Within r2SCAN+U, V2CrCsO7 [P2/c] is found to have an elastic constant (C11) of 64.6 GPa, an elastic constant (C12) of 47.9 GPa, an elastic constant (C13) of 35.3 GPa, an elastic constant (C22) of 179 GPa, an elastic constant (C23) of 46.4 GPa and an elastic constant (C33) of 217 GPa.
Within r²SCAN, Ga3CoZr2 [Cm] is found to have a plasma frequency of 1.74 eV, a rms Fermi velocity of 2.09 ×10⁵ m/s, a resistivity times mean free path of 36.5 ×10⁻¹⁶ Ω m², a lowest plasma frequency of 1.47 eV, a highest plasma frequency of 1.99 eV and a resistivity times mean free path along best axis of 29.9 ×10⁻¹⁶ Ω m².
BaKPS4 [Pnma] was studied in r2SCAN+rVV10, where its bulk modulus equals 21 GPa.
Within r²SCAN, Tl2AgC2O6 [C2/m] is found to have an electrons per atom (filled shells, Tl 6s) of 1.9, a band centre from the valence band top (filled shells, Tl 6s) of -2.87 eV, an electrons per atom (filled shells, Tl 6p) of 0.6, a band centre from the valence band top (filled shells, Tl 6p) of -3.85 eV, an electrons per atom (filled shells, Ag 4d) of 9.5 and a band centre from the valence band top (filled shells, Ag 4d) of -3.38 eV.
ZnRhHfSc [P4mm] was studied in r²SCAN, where its bulk modulus equals 117 GPa.
Within r2SCAN+rVV10, a (001)-oriented AgYBaSe3 surface [P21/m] (outermost layer Se, subsurface YSe) is found to have a tensile surface stress averaged over directions of 1.2 N/m.
Co2CaTlBr8 [P-1] was studied in r2SCAN+U+rVV10, where its distance to the next valence band of its spin equals 0.01 eV.
the Si(100)–ReSi interface, with interfacial Ge was studied in r2SCAN with HSE06 band edges (remark: this method failed its lab check), where its electron barrier equals 0.65 eV and its hole barrier equals 0.47 eV.
The point defect v_K in HfK2H6 [P-62m] was studied in r2SCAN with HSE06 band edges (remark: further charges may be stable), where its transition level above valence band (+1/-1) equals 1.75 eV and its transition level below conduction band (+1/-1) equals 3.14 eV.
a (101)-oriented Sn3Pt4MgSr2 surface [P-4m2] (outermost layer a half layer of Sr, subsurface MgPt) was studied in r²SCAN, where its work function equals 2.93 eV.
SnIn15Mg4 [P4/mmm] was studied in r²SCAN, where its states at the Fermi level per eV per atom of its element (In 5s) equals 0.12, its states at the Fermi level per eV per atom of its element (In 5p) equals 0.28, its states at the Fermi level per eV per atom of its element (Sn 5s) equals 0.087 and its states at the Fermi level per eV per atom of its element (Sn 5p) equals 0.37.
Mo2ULi2O10 [P-1] was studied in r²SCAN, where its volume equals 15.2 Å³/atom. As measured, it has a volume of 15.17 Å³/atom (diffraction).
MgTi2O10P2 [P21/c] (at 600 K) was studied in r²SCAN, where its lattice thermal conductivity within one 100 nm grain (a) equals 2.9 W/(m K), its lattice thermal conductivity within one 100 nm grain (b) equals 2.7 W/(m K) and its lattice thermal conductivity within one 100 nm grain (c) equals 2.8 W/(m K).
Ga2PdMgBa [Imm2] was studied in r²SCAN, where its resistivity times mean free path along worst axis equals 21.0 ×10⁻¹⁶ Ω m².
Holes in MgCaSrAsP [Cmc21] was studied in HSE06+SOC, where its Seebeck coefficient at 600 K (doping 1e+18 per cm³) equals 562 μV/K, its Seebeck coefficient at 600 K (doping 1e+19 per cm³) equals 367 μV/K, its Seebeck coefficient at 600 K (doping 1e+20 per cm³) equals 193 μV/K and its Seebeck coefficient at 600 K (doping 1e+21 per cm³) equals 80 μV/K.
Mo3S2Te4 [P3m1] (at 4.5 GPa) was studied in HSE06+D3(BJ), where its volume equals 20.0 Å³/atom.
half-Heusler BiPdCe (at 300 K) was studied in r2SCAN+rVV10, where its frequency below which heat is carried in 100 nm grains (50%) equals 60 cm-1 and its frequency below which heat is carried in 100 nm grains (90%) equals 97 cm-1.
Within r²SCAN, Sc4ZnSe2S [P2/m] is found to have an interband ε2 (0.5 eV) of 46, an interband ε2 (0.75 eV) of 28, an interband ε2 (1 eV) of 24, an interband ε2 (1.25 eV) of 19, an interband ε2 (1.5 eV) of 15 and an interband ε2 (2 eV) of 10.
Tl3TeBr [C2/m] was studied in rVV10, where its lowest optical phonon at the zone centre (negative if imaginary) equals 15.62 cm⁻¹.
cobalt monoboride [Pnma] (-0.8% biaxial strain in the (001) plane) was studied in WC, where its calculated band gap equals 0.00 eV. Measurements on unstrained CoB (Pnma) find a band gap of 0 eV (a metal, no gap).
GaZn2AuCa [I4mm] (on the lattice of SrAuZn2Ga) was studied in PET-OMat-S (machine-learned potential), where its shear modulus (Hill average) equals 15.19 GPa, its Young's modulus (Hill average) equals 41.25 GPa, its elastic constant C11 equals 73.14 GPa, its elastic constant C12 equals 25.30 GPa, its elastic constant C13 equals 41.88 GPa and its elastic constant C33 equals 77.51 GPa.
ordered Cs0.75Na0.25O2 [I-42m] was studied in r²SCAN, where its distance to the next valence band of its spin equals 0.00 eV.
Within r²SCAN, AuPtYLa [Amm2] is found to have an absorption of a small sphere in water (400 to 700 nm) of 22 μm²/μm³ and an absorption of a small sphere in water (700 to 1350 nm) of 7.3 μm²/μm³.
Within a fit to the RPA's screening (on r2SCAN's bands), Ti3Ca2O8 [C2/m] is found to have an inverse range of the screening of 1.40 Å⁻¹.